Calculated properties

crystal  space group  system  method  remark  result  observed
GaV2O4  I41/amd  -  r²SCAN+U  -  site magnetic moment (max.) 1.83 μB; Js 0.00 T; modulus of the electron spin polarization P(EF) 0.00 %  -
Sc4GaSbN  Cmcm  -  DFT (r2SCAN)  -  ħω_p 1.72 eV; Fermi-surface rms average of vF 2.02 ×10⁵ m/s; figure of merit ρ0λ 35.4 ×10⁻¹⁶ Ω m²; smallest intraband plasma frequency 1.62 eV; max. plasma freq. 1.83 eV; resistivity × MFP along the best axis 30.1 ×10⁻¹⁶ Ω m²  -
Na2MoTe4O12  C2/c  -  DFT (r2SCAN)  -  CBM effective mass 5.30 m_e  -
Ca2PbSnSi2O10  P-1  neutral vacant oxygen site (VO), O-rich conditions  B3LYP  -  E_f 1.86 eV  -
BaVSi2O7  Cmcm  at 300 K  r²SCAN+U  -  median heat-carrier MFP 36 nm; median phonon group velocity (heat-carrying modes) 3.3 km s⁻¹; κ-weighted median phonon relaxation time 12 ps  -
Sc2Mn3RhSi4  P-4m2  -  DFT (r2SCAN)  -  real part of the dielectric function at 633 nm 2.4; imaginary part of the dielectric function at 633 nm 20  -
NaKTe  P-62m  -  MACE-MPA-0 (machine-learned potential)  -  lowest zone-center optical phonon frequency (negative if imaginary) -63.61 cm-1  -
antimony trisulfide (Sb2S3)  -  nanosheet  DFT (PBEsol)  -  EA 4.25 eV  -
Ca24CuMg7O32  Fmmm  -  PBE0  the magnetic order is undecided  net spin moment 0.02 μB/atom  -
GeO  Pca21  electrons  HSE06+SOC  -  thermoelectric power (TEP) at 300 K with doping of 1e+18 per cubic centimetre -592 μV K⁻¹; thermoelectric power (TEP) at 300 K with doping of 1e+19 per cubic centimetre -396 μV K⁻¹; thermoelectric power (TEP) at 300 K with doping of 1e+20 per cubic centimetre -217 μV K⁻¹; thermoelectric power (TEP) at 300 K with doping of 1e+21 per cubic centimetre -87 μV K⁻¹  -
CePdGe  Pnma  -  DFT (r2SCAN)  -  net spin moment 0.00 μB/atom  -
silver aluminum sulfide (AgAlS2)  R-3m  (10-10) surface plane, 10.1-Å-thick slab  hybrid DFT (HSE06)  -  calculated Eg (direct) 0.164 eV  bulk AgAlS2 (I-42d): band gap 3.13 eV (single crystal, room-temperature gap)
WMo2  I4/mmm  -  DFT (r2SCAN)  -  volume 15.7 Å³ per atom  -
W5Ir  Cmmm  -  hybrid DFT (HSE06)  -  electronic density of states near the Fermi level (within about 0.2 eV) 0.752 states/eV per atom  -
AlSiGe2C3N  Pm  -  DFT (r2SCAN)  -  E_form -0.23 eV per atom  -
CuAgCd2Ga2Se6  P1  -  DFT (r2SCAN)  -  average bond length from Cu to its 4 closest atoms 2.428 angstrom  -
tungsten disilicide (001)/KAs (001) stack  -  -  r²SCAN+rVV10  this method failed a lab check: work of separation  work of separation (WoS) 0.60 J/m^2  -
Y2CuZn  P4/mmm  -  DFT (r2SCAN)  -  wavelength of the reflectance dip 430 nm; reflectance R(λ_dip) 38 %  -
LaAgGa2Al  I-4m2  -  PET-OMat-S (machine-learned potential)  -  lowest zone-center optical phonon frequency (negative if imaginary) 58.38 cm-1  -
Ag5Sb3  Cmmm  -  DFT (r2SCAN)  -  volume 21.1 Å³ per atom  -
RbNH2SO3  Pbca  -  DFT (r2SCAN)  -  Rb rms displacement from equilibrium along a, ⟨u_a²⟩^(1/2), at 298 K 0.145 angstrom; square root of the b-axis mean-square displacement of Rb at 298 K 0.146 angstrom; 298 K rms displacement ⟨u_c²⟩^(1/2) of rubidium atoms 0.146 angstrom; N rms displacement from equilibrium along a, ⟨u_a²⟩^(1/2), at 298 K 0.144 angstrom; square root of the b-axis mean-square displacement of N at 298 K 0.131 angstrom; 298 K rms displacement ⟨u_c²⟩^(1/2) of nitrogen atoms 0.156 angstrom  -
orthorhombic silver indium sulfide  -  sulfur-on-indium antisite (SIn)  r²SCAN with HSE06 band edges  further charges may be stable  ZPL for capture of a valence-band hole (initial charge state -1) 0.97 eV  -
BiCuS2 (001)/gallium arsenide (100) stack  -  -  r²SCAN+rVV10  -  work of separation (WoS) 0.534 J/m^2; closest atomic contact across the interface 2.33 angstrom; interface dipole potential step ΔV -0.0386 eV  -
Mg3Ga2S6  R3  -  DFT (r2SCAN)  signs depend on the cell's orientation  electro-optical coefficient r11 -2.20 pm/V; electro-optical coefficient r13 0.67 pm/V; electro-optical coefficient r51 0.52 pm/V; electro-optical coefficient r33 -0.44 pm/V; electro-optical coefficient r41 0.13 pm/V; electro-optical coefficient r22 -0.09 pm/V  -